Computed values

ZrNi15Zn4 (space group P4/mmm)
functional: r2SCAN meta-GGA
electric field gradient Vzz at Zr: 0.01 ×10²¹ V/m²

La3Bi5O12 (space group I-43m)
functional: r2SCAN meta-GGA
La 5d orbital occupancy per atom: 1.1
barycentre of the filled part of the La 5d band referenced to the valence band edge Ev: -2.35 eV
La 4f orbital occupancy per atom: 0.2
barycentre of the filled part of the La 4f band referenced to the valence band edge Ev: -1.44 eV
Bi 6s orbital occupancy per atom: 1.6
barycentre of the filled part of the Bi 6s band referenced to the valence band edge Ev: -8.01 eV

Pd8In2S (space group Immm)
functional: r2SCAN meta-GGA
formation energy: -0.41 eV per atom

BaGe2 (barium digermanide) (space group Pnma)
functional: HSEsol
calculated minimum direct band gap: 1.00 eV
calculated band gap including spin-orbit coupling: 0.87 eV
ρ_calc: 5.34 g/cm3
decomposition energy (negative if stable): -37 meV per atom
measured: band gap 1.0 eV (orthorhombic), density 5.14 g/cm³ (orthorhombic BaSi2 type)

ThFe2Ge2 (space group I4/mmm)
functional: r2SCAN meta-GGA
ρ × λ (worst axis): 43.4 ×10⁻¹⁶ Ω m²

SnV3O8 (space group P1), temperature: 300, mass of: Sn, mass: 50.9
functional: Boltzmann equation in the hybrid HSE06, with Sn's mass set to 50.9
remark: without scattering by spins
orientationally averaged κph at T = 300 K from the BTE with HSE06 force constants and an artificial mass for one element: 10.63 W/m-K
largest principal value of the HSE06 BTE lattice thermal conductivity tensor at 300 K after mass substitution on one element: 12.27 W/m-K
lattice thermal conductivity along the least conductive direction at 300 K (BTE, HSE06, atomic mass of one element changed): 7.83 W/m-K
κL,max/κL,min at 300 K (HSE06 phonon BTE, mass of one element altered): 1.57
directionally averaged lattice thermal conductivity of the isotopically pure crystal at 300 K from the Boltzmann transport equation using HSE06, with an altered atomic mass for one element: 10.65 W/m-K
lattice thermal conductivity along the a axis at 300 K from the Boltzmann transport equation using HSE06, with the mass of one element altered: 10.70 W/m-K

SnGe3 (space group P3m1), -3% uniaxial strain along [11-20]
functional: r2SCAN-L
calculated electronic band gap: 0.00 eV

Y2CoC4 (space group Ibam)
functional: r2SCAN meta-GGA
density of states at the Fermi energy: 0.21 per eV per atom

YPt8 (space group I4/mmm)
functional: r2SCAN meta-GGA
remark: metallic, and in good metals electrons carry most of the heat
bulk-to-shear modulus ratio: 2.98
longitudinal sound velocity: 4.17 km/s
transverse elastic wave velocity vt: 2.01 km/s
Debye velocity: 2.26 km/s
Debye temperature θD: 266 K
minimum phonon thermal conductivity: 0.71 W/m-K

Ba2InSbTe5 (space group Cmc2_1)
functional: r2SCAN+rVV10
bulk modulus B: 33 GPa

Hf3SiC (space group Cmcm)
functional: r2SCAN+rVV10
formation energy: -0.91 eV per atom

CuGa2AsS2 (space group I-4m2), electrons as charge carriers
functional: r2SCAN + spin-orbit coupling
remark: The undoped crystal's own electrons and holes change the coefficient by 10 μV/K or more up to 10¹⁸ per cm³ at 600 K and up to 10¹⁹ at 900 K, and the second set's often at heavier doping and lower temperature too. Those values hang on the gap, and on giving electrons and holes the same relaxation time. r2SCAN usually makes a gap too narrow. HSE06 gives these bands a gap of 1.14 eV
largest ratio of power factor to scattering time at 600 K with a thermopower of at least 100 μV/K in magnitude: 3.6 ×10¹⁰ W/(m K² s)

Y2ZrRhPt2Zn3 (space group Amm2)
functional: r2SCAN meta-GGA
Y 4d orbital occupancy per atom: 2.2
Y 4d-band center vs. EF (occupied states): -2.70 eV
Zr 4d orbital occupancy per atom: 3.0
Zr 4d-band center vs. EF (occupied states): -2.79 eV
Rh 4d orbital occupancy per atom: 8.7
Rh 4d-band center vs. EF (occupied states): -2.56 eV

CdI2-type hafnium disulfide, +3.6% uniaxial strain along [1-100], other dimensions held
functional: r2SCAN+rVV10
calculated electronic band gap: 1.41 eV
measured: unstrained HfS2 (CdI2-type layered hexagonal, P-3m1): band gap 2.01 eV (single crystal, 300 K, optical absorption)

C12H10N4 (space group P2_1/c)
functional: r2SCAN+rVV10
C44: 7.7 GPa
C55: 3.9 GPa
C66: 5.1 GPa
C15: 0.6 GPa
C25: 1.7 GPa
C35: 8.4 GPa

Ba3Mg2Sn9 (space group Immm)
functional: r2SCAN meta-GGA
density of states at the Fermi energy: 0.33 per eV per atom

modified pyrochlore RbFe2F6
functional: r2SCAN+U
remark: without LO-TO splitting
maximum zone-center phonon frequency (no LO-TO splitting): 572 cm-1

Sc3Mn3Ge2Si (space group P-62m)
functional: r2SCAN meta-GGA
density of states at the Fermi energy: 0.57 per eV per atom

InSb3STe5 (space group Pm), on the lattice of BiSb3STe5
functional: r2SCAN+D3(BJ)
average distance from each atom to its closest neighbor: 2.870 Å
In-site bond length averaged over the 6 nearest neighbours: 2.929 Å

ZnO2 (zinc peroxide) (space group Pa-3), (2 1 0) surface plane, outermost layer a half layer of O, subsurface a half layer of Zn, a half layer of O and O
functional: r2SCAN meta-GGA
energy separation of unfilled surface states below the conduction-band bottom: 0.47 eV
mean in-plane tensile surface stress: 1.9 N/m

Ag24GaSi7O32 (space group R3)
functional: r2SCAN meta-GGA
bulk modulus B: 107 GPa

CuGeSiP3 (space group Cm)
functional: HSE06 + spin-orbit coupling
conduction-band effective mass: 0.31 m₀

GeSeS (space group P2_1/c), N substitutional on S
functional: HSE06 hybrid DFT
ε(+1/0) − Ev: 0.52 eV
donor ionization energy (+1/0): 2.10 eV
acceptor ionization energy (0/-1): 0.97 eV
Ec − ε(0/-1): 1.64 eV

Pd15CuZn4 (space group P4/mmm)
functional: r2SCAN meta-GGA
ε″ (interband, 3 eV): 9.1
ε″ (interband, 5 eV): 5.7

NiSiTe (space group Pca2_1)
functional: r2SCAN + spin-orbit coupling
remark: The undoped crystal's own electrons and holes change the coefficient by 10 μV/K or more up to 10²¹ per cm³ at 300 K, up to 10²¹ at 600 K and up to 10²¹ at 900 K, and the second set's often at heavier doping and lower temperature too. Those values hang on the overlap, and on giving electrons and holes the same relaxation time. r2SCAN can close a real gap. HSE06 gives these bands no gap
conductivity-to-relaxation-time ratio (undoped, a direction, 300 K): 53 ×10¹⁸ per Ω m s
conductivity-to-relaxation-time ratio (undoped, a direction, 600 K): 58 ×10¹⁸ per Ω m s
conductivity-to-relaxation-time ratio (undoped, a direction, 900 K): 64 ×10¹⁸ per Ω m s
undoped conductivity σ along lattice vector b divided by scattering time τ at 300 K: 39 ×10¹⁸ per Ω m s
undoped conductivity σ along lattice vector b divided by scattering time τ at 600 K: 44 ×10¹⁸ per Ω m s
undoped conductivity σ along lattice vector b divided by scattering time τ at 900 K: 51 ×10¹⁸ per Ω m s

BaCdLa2O5 (space group Immm)
functional: vdW-DF-cx
calculated direct band gap: 2.752 eV

ordered Hg0.5Zn0.5S (space group Pmn2_1), electrons as charge carriers
functional: r2SCAN + spin-orbit coupling
maximum S²σ/τ at 300 K: 1.3 ×10¹⁰ W/(m K² s)
maximum S²σ/τ at 600 K: 3.6 ×10¹⁰ W/(m K² s)
maximum S²σ/τ at 900 K: 6.6 ×10¹⁰ W/(m K² s)

Sr2CaO3 (space group Fddd)
functional: r2SCAN meta-GGA
bulk-to-shear modulus ratio: 1.54
longitudinal sound velocity: 6.39 km/s
transverse elastic wave velocity vt: 3.77 km/s
Debye velocity: 4.18 km/s
Debye temperature θD: 493 K
minimum phonon thermal conductivity: 1.2 W/m-K

RuPd2NiGe2 (space group P-4m2)
functional: SOGGA
lowest optical-branch frequency at the BZ center (negative for an imaginary mode): 86.13 cm-1

Mg2Pd2Au7 (space group Immm)
functional: r2SCAN meta-GGA
σ_abs/V for a small spherical nanoparticle in water at λ = 400–700 nm: 21 μm²/μm³
σ_abs/V for a small spherical nanoparticle in water at λ = 700–1350 nm: 4.8 μm²/μm³

Ca4Cu2Au5 (space group P2/m)
functional: r2SCAN meta-GGA
N_3d(EF) of Ca in states/(eV·Ca atom): 0.28
N_3d(EF) of Cu in states/(eV·Cu atom): 0.069
N_5d(EF) of Au in states/(eV·Au atom): 0.041

Pca21 CoAsS(100) on I41/a SrWO4(001), fit 2
functional: r2SCAN+rVV10 with HSE06 band edges
valence band step from the substrate to the film: 3.10 eV
conduction band step from the substrate to the film: -1.06 eV